Simulation summary

crystal; symmetry; system; measured; functional; remark; result
B2 TiAu; Pm-3m; at 7.5 GPa; -; PBEsol+DMFT; -; Sommerfeld constant 12.460 mJ/(mol K²)
ZrCuGa2; P4/mmm; -; -; r²SCAN; -; "E_hull 23 meV per atom; cohesion energy 4.29 eV/atom; total density of states (TDOS) at E_F 0.32 per eV per atom; unrenormalized Sommerfeld coefficient γ_0 3.00 mJ/(mol K²); density 7.64 g/cm3"
Zr6SiAs2; P-62m; -; -; r²SCAN; -; "E_hull 0.0 meV per atom; cohesion energy 5.93 eV/atom; total density of states (TDOS) at E_F 0.28 per eV per atom; unrenormalized Sommerfeld coefficient γ_0 5.94 mJ/(mol K²); density 6.74 g/cm3"
zinc oxide (ZnO); -; -; standard entropy 43.9 J/(mol K) (wurtzite); r²SCAN; -; "lattice vibrational entropy at 50 K 3.4 J/(mol K); lattice vibrational entropy at 100 K 12.2 J/(mol K); lattice vibrational entropy at 200 K 29.6 J/(mol K); lattice vibrational entropy at 298 K 44.0 J/(mol K); lattice vibrational entropy at 600 K 74.8 J/(mol K); lattice vibrational entropy at 1000 K 99.4 J/(mol K)"
Sc5Ga2Sb; I4/mcm; -; -; r²SCAN; -; "E_hull 9 meV per atom; cohesion energy 4.28 eV/atom; total density of states (TDOS) at E_F 0.83 per eV per atom; unrenormalized Sommerfeld coefficient γ_0 15.60 mJ/(mol K²); density 4.70 g/cm3; formation energy per atom including spin-orbit coupling -0.730 eV/atom"
Nb4V2In3C3; C2/c; -; -; r²SCAN; -; "E_hull 23 meV per atom; cohesion energy 5.90 eV/atom; total density of states (TDOS) at E_F 0.51 per eV per atom; unrenormalized Sommerfeld coefficient γ_0 14.4 mJ/(mol K²); density 7.87 g/cm3"
La2FeAgC; P4/mmm; -; -; r²SCAN; -; "E_hull 22 meV per atom; cohesion energy 4.80 eV/atom; total density of states (TDOS) at E_F 0.58 per eV per atom; unrenormalized Sommerfeld coefficient γ_0 6.85 mJ/(mol K²); density 6.87 g/cm3"
a-Co15Fe69Ta10Zr6; -; -; -; r²SCAN; a learned potential made the glass; "vibrational entropy at 300 K 3.73 k_B per atom; zero-point energy 34.7 meV per atom"
LiTl4Pa3Se8; R-3m; -; -; r2SCAN+rVV10; -; "E_hull 37 meV per atom; cohesion energy 4.49 eV/atom; total density of states (TDOS) at E_F 0.33 per eV per atom; unrenormalized Sommerfeld coefficient γ_0 12.3 mJ/(mol K²); density 7.77 g/cm3; formation energy per atom including spin-orbit coupling -1.131 eV/atom"
Ca2Co2GaC; Immm; -; -; r²SCAN; -; "E_hull 60 meV per atom; cohesion energy 4.22 eV/atom; total density of states (TDOS) at E_F 0.44 per eV per atom; unrenormalized Sommerfeld coefficient γ_0 6.18 mJ/(mol K²); density 4.35 g/cm3"
Ti5CoPd4; Pmm2; -; -; r²SCAN; -; "E_hull 60 meV per atom; cohesion energy 4.92 eV/atom; total density of states (TDOS) at E_F 0.90 per eV per atom; unrenormalized Sommerfeld coefficient γ_0 21.2 mJ/(mol K²); density 7.96 g/cm3"
SrHfAs2; R3m; -; -; r2SCAN+rVV10; -; "E_hull 75 meV per atom; cohesion energy 4.95 eV/atom; total density of states (TDOS) at E_F 0.13 per eV per atom; unrenormalized Sommerfeld coefficient γ_0 1.20 mJ/(mol K²); density 7.01 g/cm3; formation energy per atom including spin-orbit coupling -1.264 eV/atom"
HfAu2Zn; Fm-3m; -; -; r²SCAN; -; "E_hull 10 meV per atom; cohesion energy 4.13 eV/atom; total density of states (TDOS) at E_F 0.38 per eV per atom; unrenormalized Sommerfeld coefficient γ_0 3.56 mJ/(mol K²); density 15.16 g/cm3; formation energy per atom including spin-orbit coupling -0.481 eV/atom"
MgSiO3; R32; -; "MgSiO3 (Pbca): linear thermal expansion coefficient 9.6 10⁻⁶/K (along c, 293 K, diffraction), Grüneisen parameter 1.05 (single crystal, 295 K); MgSiO3 (phase not stated): linear thermal expansion coefficient 10.8 10⁻⁶/K (298 to 1273 K, mean), linear thermal expansion coefficient 7.8 10⁻⁶/K (ceramic), heat capacity 82 J/(mol K) (298 K)"; PET-OMAD-S (machine-learned potential); -; "lowest optical-branch frequency at the BZ center (negative for an imaginary mode) 220.1 cm-1; orientation-averaged linear thermal expansion coefficient α_L(300 K) 6.724 ppm/K; linear thermal expansion coefficient perpendicular to the c axis at 300 K 8.167 ppm/K; c-axis coefficient of thermal expansion (CTE) at 300 K 3.838 ppm/K; mean Gruneisen parameter ⟨γ⟩ (300 K) 1.373; heat capacity at 300 K under constant pressure 81.45 J/(mol K)"
Tb5YN4; P-3m1; element: Y; -; PBEsol, harmonic, at constant volume; -; constant-volume heat capacity at 298 K (PBEsol, harmonic approximation) 218 J/(mol K)
ordered Ba0.5Sr0.5GaSi; P63/mmc; -; -; r²SCAN; -; "E_hull 1 meV per atom; cohesion energy 3.70 eV/atom; total density of states (TDOS) at E_F 0.37 per eV per atom; unrenormalized Sommerfeld coefficient γ_0 2.61 mJ/(mol K²); density 4.61 g/cm3"
CaMn2NAs; Cmcm; -; -; PBEsol+DMFT; not the ground state; Sommerfeld constant 52.55 mJ/(mol K²)
HfMoZr2Se8; C2/m; -; -; PBEsol+DMFT; -; Sommerfeld constant 28.26 mJ/(mol K²)
BaCoSi2; Pmmn; -; -; PBEsol+DMFT; -; Sommerfeld constant 6.528 mJ/(mol K²)
Sr2Pd3PtZn4; P-4m2; -; -; r²SCAN; -; "E_hull 34 meV per atom; cohesion energy 3.38 eV/atom; total density of states (TDOS) at E_F 0.25 per eV per atom; unrenormalized Sommerfeld coefficient γ_0 5.8 mJ/(mol K²); density 8.06 g/cm3; formation energy per atom including spin-orbit coupling -0.618 eV/atom"
CaPd3Pt2; P6/mmm; -; -; r²SCAN; -; "E_hull 100 meV per atom; cohesion energy 4.72 eV/atom; total density of states (TDOS) at E_F 0.78 per eV per atom; unrenormalized Sommerfeld coefficient γ_0 10.98 mJ/(mol K²); density 11.53 g/cm3; formation energy per atom including spin-orbit coupling -0.411 eV/atom"
ZnZr4N3; P63/mmc; -; -; r2SCAN, harmonic; -; "upper bound over lower bound of the lowest forbidden phonon frequency range (DFT-r2SCAN, 1 if there is none) 1.65; vibrational zero-point energy at the r²SCAN level 53.5 meV per atom; phonon entropy at 298 K calculated with r2SCAN 188.8 J/(mol K)"
YNiSi2; Cmcm; -; -; r²SCAN; -; "E_hull 0.0 meV per atom; cohesion energy 5.40 eV/atom; total density of states (TDOS) at E_F 0.34 per eV per atom; unrenormalized Sommerfeld coefficient γ_0 3.20 mJ/(mol K²); density 5.24 g/cm3"
Sr2Mg2In3; Cmcm; -; -; r²SCAN; -; "E_hull 29 meV per atom; cohesion energy 2.45 eV/atom; total density of states (TDOS) at E_F 0.56 per eV per atom; unrenormalized Sommerfeld coefficient γ_0 9.17 mJ/(mol K²); density 4.49 g/cm3"
ordered Ge0.3125Si0.6875; Cm; -; -; r²SCAN; -; "constant-volume heat capacity (Cv, 50 K) 3.6 J/(mol K); constant-volume heat capacity (Cv, 100 K) 9.2 J/(mol K); constant-volume heat capacity (Cv, 200 K) 17.2 J/(mol K); constant-volume heat capacity (Cv, 298 K) 20.7 J/(mol K); constant-volume heat capacity (Cv, 600 K) 23.8 J/(mol K); constant-volume heat capacity (Cv, 1000 K) 24.5 J/(mol K)"
La2FePt3Si4; P-4m2; -; -; r²SCAN; -; "E_hull 7 meV per atom; cohesion energy 5.86 eV/atom; total density of states (TDOS) at E_F 0.40 per eV per atom; unrenormalized Sommerfeld coefficient γ_0 9.5 mJ/(mol K²); density 9.48 g/cm3; formation energy per atom including spin-orbit coupling -1.032 eV/atom"
CrMoS4; P-6m2; -; -; r2SCAN+rVV10; -; "E_hull 95 meV per atom; cohesion energy 4.52 eV/atom; total density of states (TDOS) at E_F 0.07 per eV per atom; unrenormalized Sommerfeld coefficient γ_0 0.96 mJ/(mol K²); density 4.33 g/cm3"
Sc2Zr3Rh2; C2/m; -; -; r²SCAN; -; "E_hull 99 meV per atom; cohesion energy 5.66 eV/atom; total density of states (TDOS) at E_F 1.03 per eV per atom; unrenormalized Sommerfeld coefficient γ_0 17.01 mJ/(mol K²); density 6.44 g/cm3"
Ti2NiAg; P4/mmm; -; -; PBEsol+DMFT; -; Sommerfeld constant 14.100 mJ/(mol K²)
PbTiS2Se2; P3m1; in the SnTiS2Se2 lattice; -; PBEsol+DMFT; -; Sommerfeld constant 2.382 mJ/(mol K²)
CuAg2Zn4; P1; -; -; r²SCAN; -; "E_hull 50 meV per atom; cohesion energy 2.25 eV/atom; total density of states (TDOS) at E_F 0.24 per eV per atom; unrenormalized Sommerfeld coefficient γ_0 3.92 mJ/(mol K²); density 8.80 g/cm3"
ScRu2Al; Imm2; -; -; r²SCAN; -; "E_hull 72 meV per atom; cohesion energy 5.62 eV/atom; total density of states (TDOS) at E_F 0.52 per eV per atom; unrenormalized Sommerfeld coefficient γ_0 4.92 mJ/(mol K²); density 7.59 g/cm3"